Compound	Symmetry	System	lab value	Functional	Remark	Result
Mn<sub>2</sub>Ca<sub>3</sub>O<sub>6</sub>	I4/mmm	-	-	DFT-HSE06	-	calculated E<sub>g</sub> (direct) 2.81 eV
Ti<sub>8</sub>CN<sub>7</sub>	Fm-3m	dilute Cu impurity	-	DFT-r2SCAN	it replaces Ti	dissolution energy at saturation 2.35 eV; volume change 0.5 Å³ per solute atom
Sr<sub>3</sub>Ga<sub>3</sub>Ge<sub>2</sub>TaO<sub>14</sub>	P321	-	-	DFT-r2SCAN	-	dν/dP of the highest-wavenumber mode 4.8 cm-1/GPa; γ<sub>i</sub> of the highest-frequency mode 0.59; minimum mode Grüneisen parameter for frequencies at or above 50 cm-1 -1.3; incompressibility 101 GPa
chinleite-(Nd) (NaNd(SO<sub>4</sub>)<sub>2</sub>·H<sub>2</sub>O)	-	-	-	DFT-r2SCAN	-	ab-plane hole mass 8.1 m0
FeAs4	C2/c	-	-	DFT-r2SCAN	-	VB1–VB2 splitting 0.16 eV
AuSn	Cmmm	-	AuSn (B8_1, P63/mmc): band gap 0 eV (a metal, no gap)	WC	-	calculated band-gap energy 0.00 eV
Ag2SiSe3	Cc	-	-	r²SCAN+rVV10	-	conduction-band effective mass 0.23 m0
ordered Sn<sub>0.5</sub>Si<sub>0.5</sub>Se<sub>2</sub>	P-42c	-	-	r²SCAN and r²SCAN+rVV10	-	static dielectric constant ε<sub>0</sub> 9.9
calcium metavanadate	C2/m	-	-	DD-r²SCANH	-	DD-r2SCANH minimum direct gap minus fundamental gap 0.04 eV
Gd<sub>3</sub>GaO<sub>6</sub>(110) with a PtS(101) overlayer	-	-	-	r²SCAN+rVV10	-	work of separation 1.09 J m⁻²; minimum interfacial distance 2.10 Å; interfacial dipole energy 1.77 eV
Sc3Ni4Zn2	C2/m	-	-	DFT-r2SCAN	-	rigidity modulus 36.2 GPa; E 97.9 GPa; Poisson's ratio σ 0.35; density ρ 6.05 g/cc; K 110 GPa; universal anisotropy factor A<sub>U</sub> 0.94
IrMg<sub>2</sub>Ca	Cmcm	-0.5% biaxial strain in the (001) plane	-	DFT (LDA)	-	near-Fermi-level density of states (DOS, window half-width ≈ 0.2 eV) 0.400 states/eV per atom
delafossite copper aluminum dioxide	R-3m	-	highest zone-centre phonon 767.2 cm⁻¹ (rhombohedral delafossite, Raman spectroscopy)	MACE-MPA-0 (machine-learned potential)	without LO-TO splitting	highest optical phonon frequency at Γ 723 1/cm
PtPd<sub>8</sub>Fe<sub>2</sub>	C2/m	-	-	DFT-r2SCAN	-	net spin moment 0.89 μ_B/atom
Ta<sub>3</sub>Ti<sub>4</sub>HfN<sub>8</sub>	R-3m	-	-	DFT-r2SCAN	-	average interband ε₂ between 800 and 2500 nm 15
RbPu4O12	C2/m	-	-	DFT-r2SCAN	-	conduction-band effective mass 2.40 m0
PdPb<sub>2</sub>LiO<sub>6</sub>	P2<sub>1</sub>/c	-	-	DFT-r2SCAN	-	resistivity–mean free path product along the worst axis 45.0 ×10⁻¹⁶ Ω m²
copper(II) chloroaluminate	P2<sub>1</sub>/c	-	-	r²SCAN+U+rVV10	-	valence band edge splitting ΔE<sub>v</sub> between spin channels 0.03 eV; CBM offset between the two spin channels 4.28 eV
Ge3SiH4	P3m1	-	-	r²SCAN+rVV10	-	bulk modulus B 24 GPa
V<sub>2</sub>TiBaO<sub>8</sub>	P-3m1	-	-	DSH	-	calculated band-gap energy 5.17 eV
Cu<sub>2</sub>CaO<sub>4</sub>	I4<sub>1</sub>/a	-	-	DFT-r2SCAN	-	rigidity modulus 60 GPa; E 156 GPa
In<sub>16</sub>Pt<sub>7</sub>Dy<sub>2</sub>	Cmmm	-	-	DFT-r2SCAN	-	absorption cross section per particle volume (C<sub>abs</sub>/V) for a small sphere immersed in water, 400 to 700 nm 15 μm²/μm³; absorption cross section per particle volume (C<sub>abs</sub>/V) for a small sphere immersed in water, 700 to 1350 nm 5.7 μm²/μm³
IrRu<sub>2</sub>O<sub>7</sub>	Pnna	-	-	r²SCAN+rVV10	-	net spin moment 0.00 μ_B/atom
ZrCa<sub>6</sub>S<sub>8</sub>	Fm-3m	compare: mixture	-	DFT (LDA)	-	V<sub>LDA</sub> 22.48 A^3/atom; formation energy in the local density approximation -2.160 eV/atom
sodium magnesium hydride	Pnma	at 300 K	-	DFT-r2SCAN	-	upper cut-off frequency enclosing 50% of the integrated spectral thermal conductivity κ(ω) 76 1/cm; upper cut-off frequency enclosing 90% of the integrated spectral thermal conductivity κ(ω) 258 1/cm
Cd<sub>2</sub>YbGd	Fm-3m	-	-	DFT-r2SCAN	-	Re ε<sub>r</sub> at 633 nm wavelength -0.34; ε″(633 nm) 15
HfZrO4	Pc	Al on Zr's site next to Y on Zr's site, an ordered alloy	-	DFT-HSE06	the host may rearrange around Al_Zr–Y_Zr(+1); the host may rearrange around Al_Zr(+1); the host may rearrange around Y_Zr(+1)	binding energy of the complex for Fermi level at the host's own trapped hole's level (isolated defects minus complex) 1.19 eV
AgCoO<sub>2</sub>(10-10) with a ZnSe(110) overlayer	-	-	-	r²SCAN+rVV10	-	work of separation 0.789 J m⁻²; minimum interfacial distance 1.98 Å; interfacial dipole energy 0.00767 eV
HgZnMg<sub>4</sub>As<sub>4</sub>	P3m1	2 + 2 superlattice	-	EV93	-	onset energy of strong light absorption (abs. coeff. 10/μm) 1.557 eV; reflectance at 589 nm 42.70 %; 589 nm refractive index 4.373; extinction coefficient at 589 nm 1.288; 193 nm refractive index 0.946; extinction coefficient at 193 nm 2.357
AlB2-type zirconium boride	-	-	bulk modulus 218 GPa	revPBE+D3	-	bulk modulus B 255 GPa
In<sub>2</sub>Rh<sub>2</sub>Ba<sub>3</sub>	Pbcm	-	-	DFT-r2SCAN	-	Ba 5d projected DOS at the Fermi level (states/eV per Ba atom) 0.47; Rh 4d projected DOS at the Fermi level (states/eV per Rh atom) 0.43; In 5s projected DOS at the Fermi level (states/eV per In atom) 0.031; In 5p projected DOS at the Fermi level (states/eV per In atom) 0.77
NiAg<sub>2</sub>F<sub>5</sub>	Pbam	-	-	r²SCAN+U	-	elastic constant C<sub>11</sub> 78.4 GPa; elastic constant C<sub>12</sub> 44.3 GPa; elastic constant C<sub>13</sub> 48.7 GPa; elastic constant C<sub>22</sub> 154 GPa; elastic constant C<sub>23</sub> 83.6 GPa; elastic constant C<sub>33</sub> 147 GPa